First-principles data

corundum V2O3 (R-3c), -2% biaxial strain in the (10-10) plane
functional: PBEsol+SOC
theoretical energy gap: 0.00 eV
measured: unstrained V2O3 (monoclinic, antiferromagnetic insulator, C2/c): band gap 0.75 eV (single crystal, optical conductivity)

CoSiV (#216)
functional: r2SCAN meta-GGA
theoretical energy gap: 0.80 eV

BaCa2N2 (#164)
functional: HSE06 hybrid DFT
theoretical energy gap: 2.08 eV

HgPbS2 (#166)
functional: r²SCAN+rVV10
theoretical energy gap: 1.62 eV

Ba4AuAsO (Cmcm)
functional: r²SCAN+rVV10
theoretical energy gap: 0.00 eV

PdTcBr6 (C2/m)
functional: HSE06 hybrid DFT
theoretical energy gap: 1.72 eV

Hg2AlBiO6 (R3), on the lattice of Cd2AlBiO6
functional: DFT (PBEsol)
theoretical energy gap: 0.00 eV

Pt3V2 (#63), lattice fixed to that of V2Ni3
functional: PBEsol+SOC
theoretical energy gap: 0.00 eV

C4H4O2N2 (P21/c)
functional: HSE06 hybrid DFT
theoretical energy gap: 2.83 eV

RbCo2Se2 (I4/mmm)
functional: r2SCAN meta-GGA
remark: doubtful: it relaxed to a cell whose proportions differ from the given one's by over 8%
theoretical energy gap: 0.00 eV

zeta-Ta4C3 (R-3m)
functional: r2SCAN meta-GGA
theoretical energy gap: 0.00 eV

AgF3Rb (#140)
functional: HSE06 hybrid DFT
theoretical energy gap: 0.00 eV

As4MgSi2Zn (#82)
functional: HSE06 hybrid DFT
theoretical energy gap: 1.81 eV

Cl6K5Tl (#12)
functional: HSE06 hybrid DFT
theoretical energy gap: 5.51 eV

Cu2O2Sr (#141), [001] axis strained uniaxially by +1%
functional: r2SCAN meta-GGA
theoretical energy gap: 2.11 eV
measured: unstrained Cu2O2Sr (tetragonal, I41/amd): band gap 3.3 eV (direct)

Mo2V2STe7 (P3m1)
functional: DFT-LDA
theoretical energy gap: 0.00 eV

AgNa2S4U (#10)
functional: r2SCAN meta-GGA
theoretical energy gap: 0.29 eV

NaScS2 (R-3m), +3% uniaxial strain along [11-20]
functional: GLLB-SC
theoretical energy gap: 3.28 eV

Al3As3In2P2 (#160)
functional: AM05
theoretical energy gap: 1.39 eV

In4Sc3Ti (#139)
functional: PBEsol+DMFT
theoretical energy gap: 0.00 eV

B2O6PtYb2 (#2)
functional: HSE06 hybrid DFT
theoretical energy gap: 1.65 eV

As2MgO6 (#193)
functional: HSE06 hybrid DFT
theoretical energy gap: 5.14 eV

LiNiS3U (#11)
functional: HSE06 hybrid DFT
theoretical energy gap: 1.13 eV

KSe (#71)
functional: HSE06 hybrid DFT
theoretical energy gap: 2.00 eV